Simulation summary

| crystal | theory | slope of ln(magnetic moment) vs. ln(volume) | hydrostatic bulk modulus [GPa] | measured |
|---|---|---|---|---|
| zinc-blende chromium mononitride | r2SCAN | 0.96 | 222 | CrN (Pnma): bulk modulus = 262 GPa (powder, 295 K, synchrotron XRD in a diamond-anvil cell) |